Simulation summary

Formula; Space group; Case; Theory; Remark; Computed direct band gap [eV]; observed
AlSc2N3; P-3m1, trigonal; -; DFT-LDA; -; 1.701; -
cubic aluminum phosphide; -; -; GW (G0W0@PBE); -; 4.187; smallest direct gap = 3.6 eV (298 K)
MoWO6; -; free-standing 2D crystal; hybrid DFT (HSE06); -; 1.887; -
BST50; R3m, rhombohedral; (0001) plane strained biaxially by +2%, remaining dimensions unchanged; GW (G0W0@PBE); -; 3.847; BaSrTi2O6 (alloy, Pm-3m): smallest direct gap = 3.96 eV (film, optical transmittance)
AlGa2N3; P3m1, trigonal; (0001)-plane biaxial strain: +1%; DFT (PBEsol); -; 2.210; AlGa2N3 (alloy, P63mc): band gap = 4.09 eV (film, photoluminescence peak)
InCdScO4; R3m, rhombohedral; at a pressure of 7.5 GPa; DFT-LDA; -; 1.453; -
LuLiO2; I41/amd, tetragonal; -; HSE06@PBE; -; 6.281; -
lanthanum oxyselenide; P-3m1, trigonal; [0001] axis strained uniaxially by +2.25%; HSE06@PBE; -; 3.784; -
Sn4AsF4Cl; Cm; +2% biaxial strain in the (010) plane; HSE06@PBE; -; 1.141; -
PdRb2C2; P-3m1, trigonal; lattice parameters set to K2PdC2 values; HSE06@PBE; -; 2.653; unstrained PdRb2C2 (P-3m1): smallest direct gap = 2.77 eV (powder, diffuse reflectance)
4H-silicon carbide; -; -; HSEsol; -; 4.340; SiC (3C, F-43m): smallest direct gap = 6.0 eV (298 K)
ZnSr2N2; I4/mmm, tetragonal; lattice parameters set to Ca2ZnN2 values; DFT (PBE); -; 0.816; -
NiHfGe; F-43m, cubic; (001) plane strained biaxially by -3.6%, remaining dimensions unchanged; GW (G0W0@PBEsol); -; 1.773; -
BiTlCs2F6; Fm-3m, cubic; -; PW91; -; 3.142; -
GeSnSeTe; P-6m2, hexagonal; -; SCAN; -; 0.985; -
HfIn2MgO6; P-3m1, trigonal; -; DFT (r2SCAN); -; 1.936; -
CdZn2SSe2; I-4m2; on the lattice of MgZn2SSe2; HSE06@PBE; -; 2.190; -
rhombohedral germanium telluride; -; -; DFT (PBE); -; 0.759; -
Al3P2Sb; I-4m2, tetragonal; (001)-plane biaxial strain: +1.6%; HSE06@PBE; -; 1.804; -
wurtzite zinc oxide; -; at a pressure of 12 GPa; DFT (PBE); -; 0.833; ZnO (wurtzite, P63mc) at ambient pressure: band gap = 3.37 eV (bulk)
MgPb2S2Se; P-3m1, trigonal; lattice parameters set to Pb2CdS2Se values; revPBE; -; 0.822; -
GaInN2; R-3m, rhombohedral; (0001)-plane biaxial strain: -1%; HSE06@PBE; -; 1.810; In0.5Ga0.5N (alloy, wurtzite, P63mc): band gap = 1.75 eV (film, 295 K, optical absorption)
CuLaSTe; P21/c, monoclinic; -; HSEsol; -; 1.026; -
rocksalt zinc sulphide; Fm-3m, cubic; -; DFT (r2SCAN); doubtful: the gap is so narrow that the bands may be crossed or inverted; 2.882; ZnS (zincblende, F-43m): band gap = 3.68 eV (300 K)
B1 lanthanum phosphide; -; [001] axis strained uniaxially by -1.5%; DFT (r2SCAN); doubtful: the gap is so narrow that the bands may be crossed or inverted; 0.258; -
MgZn3O4; I-42m; +1.5% biaxial strain in the (100) plane; HSE06@PBE; -; 2.915; MgZn3O4 (alloy, P63mc): band gap = 3.83 eV (film, optical absorption)
zincblende cadmium telluride; -; [001] axis strained uniaxially by -1.5%; DFT (PBEsol); -; 0.585; unstrained CdTe (F-43m): band gap = 1.44 eV
Y2Te2Se; -; free-standing 2D crystal, bilayer, parallel stacking, Te over Y; hybrid DFT (HSE06); -; 1.936; -
wurtzite cadmium sulphide; P63mc, hexagonal; -; DFT (PBEsol); -; 1.052; band gap = 2.4 eV (bulk)
WMo3O12; Pm; -1.5% biaxial strain in the (001) plane, other dimensions held; rev-vdW-DF2; -; 2.036; -
zincblende boron arsenide; -; (111) plane strained biaxially by +2.4%, remaining dimensions unchanged; hybrid DFT (HSE06); -; 3.882; unstrained BAs (F-43m): smallest direct gap = 4.12 eV (298 K, ellipsometry)
B1 beryllium oxide; -; -; PBE+D3(BJ); -; 8.716; BeO (wurtzite, P63mc): band gap = 10.6 eV